HSE06 gives scheelite-type strontium molybdate (temperature: 300) a lattice part of the thermal conductivity parallel to c at 300 K (Boltzmann transport theory, HSE06 hybrid DFT) of 2.75 W m-1 K-1. Experiment gives it a thermal conductivity of 4.16 W/(m K) (along c, 295 K, quoted from Flournoy and Brixner 1965).